Simulation summary

Task: estimate the GGA-PBE result for hexagonal zirconium dialuminide (P6/mmm) (remark: doubtful).
Answer: mean density of states in a window of roughly ±0.2 eV centred on EF 0.405 states/eV per atom

Task: estimate the GGA-PBEsol result for tetragonal CaNi₂Si₂ (I4/mmm).
Answer: V/N 14.9 Å³/atom

Q: What does GGA-PBEsol give for monoclinic germanium dioxide (Cc) (remark: without LO-TO splitting)?
A: The highest optical phonon frequency at Γ is 964 cm-1.
When GeO2 (rutile-type, P42/mnm) is measured, the highest zone-centre phonon is 873 cm⁻¹ (300 K, micro-Raman spectroscopy).

Q: What does LDA give for L21 ZrNi₂Al (on the lattice of ZrNi2Ga)?
A: The net spin moment is 0.00 μ_B/atom.

Q: What does linear response in r²SCAN give for hexagonal Hf₃Zr₃RuIn₂ (P6̄2m)?
A: The λep is 0.88.

Q: What does GGA-PBEsol give for orthorhombic CuNi₂(CN)₃ (Cmc2₁)?
A: The density is 4.47 g/cc and the density of states at the Fermi level is 0.24 per eV per atom.

Task: estimate the GGA-PBEsol result for a slab cut parallel to the (110) plane of YSc₂N₃ (about 9 Å thick ({100} on the underlying cubic axes), with In for the outermost Y).
Answer: IP 4.21 eV

Q: What does an optimally tuned hybrid (PBE-based) give for orthorhombic Bi₂O₂(SeO₃) (Cmc2₁)?
A: The tuned short-range exact-exchange mixing parameter is 23.9 % and the Wannier function spread (tuning orbital) is 0.97 Å².

Task: estimate the HSE06 result for rhombohedral Ag₃TeBr (R3).
Answer: calculated band gap Eg 1.68 eV

Task: estimate the r²SCAN result for rhombohedral Sc₂LuAlO₆ (R3).
Answer: calculated band gap Eg 4.91 eV

Task: estimate the r²SCAN result for orthorhombic Cr₅ReB₄ (Amm2).
Answer: G-modulus 195 GPa and Young modulus 482 GPa

Task: estimate the a learned potential, at 300 K with vibrations, on a structure that the potential relaxed and DFT didn't result for trigonal BaMg₂Sb₂ (P3̄m1).
Answer: MLIP atomic volume at 300 K with phonon contributions 32.08 Å³/atom
Experiment gives it a volume of 31.92 Å³/atom (diffraction).

Q: What does r²SCAN+rVV10 give for hexagonal Eu(PF₆)Cl (P6₃/mmc)?
A: The formation energy per atom is -3.10 eV atom⁻¹.

Task: estimate the HSE06 result for Ruddlesden–Popper Li₂La₂Ti₃O₁₀.
Answer: calculated lowest direct bandgap 3.77 eV
When it is measured, the band gap is 3.64 eV (powder).

Q: What does MACE-MPA-0 (machine-learned potential) give for cubic NbWMoNi (F4̄3m)?
A: The lowest optical-branch frequency at the BZ center (negative for an imaginary mode) is 117.6 cm-1.

Task: estimate the GGA-PBEsol result for Mn_{Ag} in silver (1 in 27) (remark: doubtful: the k-mesh, or the interpolation on it, may be too coarse).
Answer: mean density of states in a window of roughly ±0.4 eV centred on EF 0.306 states/eV per atom and spin polarization near the Fermi level -7.13 %

Task: estimate the r²SCAN result for trigonal Li₃PrBi₂ (P3̄m1).
Answer: formation energy per atom -0.85 eV atom⁻¹

Q: What does GGA-PBEsol give for B2 PdCu (Pm3̄m) (+2.4% biaxial strain in the (001) plane)?
A: The lowest optical-branch frequency at the BZ center (negative for an imaginary mode) is 207.0 cm-1, the phonon-limited basal-plane resistivity at 300 K is 5.053 μΩ-cm, the ρc (phonon-limited, 300 K) is 4.445 μΩ-cm, the total EPC strength λ is 0.121 and the electron mean free path (EMFP) at 300 K is 27.32 nm.
Experimentally, unstrained PdCu (Pm-3m) has a resistivity of 5.48 μΩ cm (polycrystal, 295 K, resistometry).

Q: What does PET-OMAD-S (machine-learned potential) give for tetragonal Ca₂Bi (I4/mmm)?
A: The bulk modulus is 32 GPa.

Q: What does BLYP give for rock-salt lanthanum phosphide (at 8 GPa)?
A: The V/N is 26.5 Å³/atom.
In experiments on LaP (Fm-3m) at ambient pressure, the volume is 27.34 Å³/atom (diffraction).

Q: What does HSE06 give for trigonal magnesium indium sulfide (P3̄m1)?
A: The calculated lowest direct bandgap is 2.03 eV.

Task: estimate the SCAN result for IrO2 (P42/mnm).
Answer: mean density of states in a window of roughly ±0.2 eV centred on EF 0.473 states/eV per atom

Task: estimate the r²SCAN+rVV10 result for orthorhombic LiBaBi (Pnma).
Answer: density 6.10 g/cc, energy relative to the most stable decomposition products -68 meV per atom and cohesive energy Ec 3.16 eV atom⁻¹

Q: What does r²SCAN+U, with Eu²⁺ and U = 5 eV give for orthorhombic Eu₄Se₃F₄ (Amm2)?
A: The bottom of the unoccupied 4f states (r2SCAN+U) is 11.0 eV and the position of the highest occupied 4f level (r2SCAN+U) is 0.5 eV.

Task: estimate the r²SCAN result for monoclinic Na₃MgNbO₅ (C2/m) (metal: Na).
Answer: reduction potential vs. Na 0.00 V, Na capacity of the first reduction step 0 mAh/g, upper limit of the electrochemical stability window vs. Na 2.90 V and first-step Na extraction capacity 201 mAh/g

Task: estimate the r²SCAN+rVV10 result for Zr2TiN4 (R-3m).
Answer: density 5.88 g/cc, energy relative to the most stable decomposition products 229 meV per atom and cohesive energy Ec 6.77 eV atom⁻¹

Task: estimate the GGA-PBEsol result for pyrite iron disulfide (at 20 GPa).
Answer: a-axis length 5.173 Å, density 5.756 g/cc, mean nearest-neighbour distance 2.133 Å, shortest center-to-vertex distance in the Fe coordination polyhedron 2.156 Å, maximum first-shell Fe–neighbour separation r_max 2.156 Å and relative volume change -8.485 %
As measured, FeS2 (pyrite, Pa-3) at ambient pressure has a = 5.417 Å and a density of 5.018 g/cm³.

Q: What does derived from G0W0 from r²SCAN give for tetragonal ordered Mg₀.₂₅Cd₀.₇₅Se (I4̄2m) (start: r²SCAN)?
A: The calculated G0W0 bandgap mismatch relative to a target of 2.3 eV is 0.03 eV.

Q: What does PET-OMAD-S (machine-learned potential) give for rhombohedral Ca₂AsBr (R3̄m)?
A: The lowest optical-branch frequency at the BZ center (negative for an imaginary mode) is 65.75 cm-1, the direction-averaged lattice contribution to the thermal conductivity at 300 K is 1.527 W m-1 K-1, the basal-plane (⊥ c) lattice thermal conductivity at T = 300 K is 1.738 W m-1 K-1, the phonon thermal conductivity along the c-axis at 300 K is 1.105 W m-1 K-1 and the mean phonon thermal conductivity κph at 300 K, excluding phonon-isotope scattering is 1.539 W m-1 K-1.

Q: What does GGA-PBEsol give for wurtzite GaN (P63mc) (+0.8% biaxial strain in the (11-20) plane)?
A: The aggregate shear-wave velocity VS is 4.198 km/s and the Debye temperature ΘD from the average sound velocity is 615.1 K.
Experimentally, unstrained GaN (P63mc) has a transverse speed of sound of 4.444 km/s (single crystal, average of measured single-crystal elastic constants). Experimentally, unstrained GaN (wurtzite, P63mc) has a Debye temperature of 600 K.

Q: What does r²SCAN+U give for monoclinic BaCr₂O₄ (P2₁/m)?
A: The net spin moment is 0.00 μ_B/atom.

Q: What does r²SCAN give for trigonal WSiC₂ (P3m1)?
A: The formation energy per atom is 0.24 eV atom⁻¹.